First-principles data

MnReBr6 (P-31m) | r2SCAN+U+rVV10 | formation energy from the elements -0.71 eV atom⁻¹
intermetallic TiMnPd (P4/nmm) | r2SCAN | formation energy from the elements -0.42 eV atom⁻¹
intermetallic Hg3Tl7 (P63mc) | r2SCAN | formation energy from the elements 0.01 eV atom⁻¹
Sb2Po2Te (P-3m1) | r2SCAN+rVV10 | formation energy from the elements -0.08 eV atom⁻¹
lead manganese oxide (PbMn2O6) (P-31m) | r2SCAN+U | formation energy from the elements -1.61 eV atom⁻¹
ZnGeN2 (R-3m) | PET-MAD-S 1.6 (machine-learned potential) | formation energy from the elements 0.08 eV atom⁻¹
potassium zinc phosphide (KZnP) (P-6m2) | r2SCAN+rVV10 | formation energy from the elements -0.57 eV atom⁻¹
scandium rhenium silicide (ScReSi) (P-62m) | PBE | formation energy from the elements -0.59 eV atom⁻¹
Cs4BSe2I3 (P-62m), nonmagnetic calculation | r2SCAN | formation energy from the elements -1.38 eV atom⁻¹
CaZnOS (P63mc) | r2SCAN+rVV10 | formation energy from the elements -2.12 eV atom⁻¹
Ca19CrS20 (Aem2) | r2SCAN | formation energy from the elements -2.36 eV atom⁻¹
ZrCoGeO (P4/nmm) | r2SCAN | formation energy from the elements -1.49 eV atom⁻¹
scandium rhodium germanide (ScRhGe) (P-62m) | r2SCAN | formation energy from the elements -1.06 eV atom⁻¹
lithium iridium aluminum silicide (Li5Ir2AlSi2) (R-3m) | PBE | formation energy from the elements -0.45 eV atom⁻¹
MgSnO2 (P-4m2) | PBEsol | formation energy from the elements -1.67 eV atom⁻¹
lithium molybdenum nitride (LiMoN2) (R3m) | r2SCAN | formation energy from the elements -0.61 eV atom⁻¹ [lab value: LiMoN2 (R3): formation enthalpy -390 kJ/mol (high-temperature calorimetry)]
thorium beryllium silicide (ThBeSi) (P-6m2) | PBEsol | formation energy from the elements -0.65 eV atom⁻¹
La2CoO2S2 (P42/nmc) | r2SCAN | formation energy from the elements -2.56 eV atom⁻¹
Os2Be7Si2B (R3m) | r2SCAN | formation energy from the elements -0.26 eV atom⁻¹
rubidium gold selenide (RbAuSe3) (C2/c) | r2SCAN+rVV10 | formation energy from the elements -0.46 eV atom⁻¹
titanium niobium vanadium nitride (Ti2NbVN4) (Cmmm) | r2SCAN | formation energy from the elements -1.53 eV atom⁻¹
ordered NbAs0.5P0.5 (Pc) | SevenNet-l3i5 (machine-learned potential) | formation energy from the elements -0.84 eV atom⁻¹
InPS4 (I-4) | r2SCAN (remark: doubtful: it includes the strain energy of another functional's geometry) | formation energy from the elements -0.51 eV atom⁻¹
intermetallic Na2CdBi (Fm-3m) | r2SCAN | formation energy from the elements -0.26 eV atom⁻¹